Computed values

Crystal; Space group; Case; Theory; Result; measured
TiCl3; Pm-3m; double counting: following, kelvin: 600; PBEsol+DMFT at 600 K; relative DMFT spectral weight of the magnetic ions at the poorer gap edge (taken as 0 for no gap or a gap set by a wide band) 0.0 %; -
Ga4Te3Se; P3m1, No. 156; -; PET-OMat-S+D3(BJ) (machine-learned potential); lowest zone-center optical phonon frequency (negative if imaginary) 18.39 1/cm; -
zincblende BP; -; -; HSEsol; calculated Eg (direct) 4.343 eV; BP (F-43m): smallest direct gap 4.25 eV (film, photo- and electroreflectance)
Ruddlesden-Popper SnBa2O4; -; uniaxial strain ε = -0.8% along [001]; PBEsol; "unit-cell parameter a 4.163 angstrom; length of lattice vector c 13.06 angstrom; ρ_calc 6.712 g/cm3; average nearest-neighbor distance ⟨dNN⟩ 2.211 angstrom; minimum first-shell distance around Sn 2.062 angstrom; distance from Sn to its farthest first-shell neighbor 2.082 angstrom"; "SnBa2O4 (I4/mmm): density 6.4 g/cm³ (nanostructure, experimental, nanocrystalline powder, hydrostatic in toluene); unstrained SnBa2O4 (I4/mmm): a = 4.13, c = 13.27 Å"
Al4Pd3Ru; Im-3m, No. 229; -; r2SCAN; volume 13.9 A^3/atom; -
Ca5B2N13; R-3m, No. 166; -; PBE; net magnetization 0.00 Bohr magnetons per atom; -
SnBiBaKTe5; Cmc21, No. 36; -; r²SCAN+rVV10; bulk modulus B0 24 GPa; -
Mn2NaP2; P-3m1, No. 164; -; r2SCAN; "max. atomic moment 3.57 Bohr magnetons; saturation magnetisation μ_0M_s 0.00 T; absolute spin polarisation at the Fermi level 0.0 %; energy advantage of parallel spin alignment over the best alternative arrangement -263 meV per magnetic atom"; -